DFT results

GGA-PBEsol run on antifluorite Li2Te (space group Fm-3m), at 3 GPa finished: lattice constant a = 6.259 Å, density = 3.833 g/cm³, mean distance to the nearest neighbour = 2.710 Å, shortest distance from Te to its first shell of neighbours = 2.710 Å, longest distance from Te to its first shell of neighbours = 2.710 Å, change in volume = -8.778 % [experimental value: Li2Te (Fm-3m) at ambient pressure: a = 6.517 Å; Li2Te (fluorite, Fm-3m) at ambient pressure: density = 3.39 g/cm³ (X-ray)]
GGA-PBEsol run on Al4SnO8 (space group C2/m), Pb substitutional on Al (6-fold site), dopant: Pb, 25% finished: lattice constant a = 12.22 Å, lattice constant b = 3.054 Å, lattice constant c = 9.584 Å, mean distance from the doped site to its 6 nearest neighbours = 2.353 Å, change in volume per atom = 13.60 %